When unstrained InP (F-43m) is measured, the volume is 25.03 Å³/atom (diffraction). We ran vdW-DF-cx on zinc-blende InP (ε_biax = -2% in the (110) plane) and found that its atomic volume is 25.0 Å³ per atom. When Ca2AgCl5 (space group #8) is calculated with HSE06 hybrid DFT, the calculated lowest direct bandgap is 5.24 eV.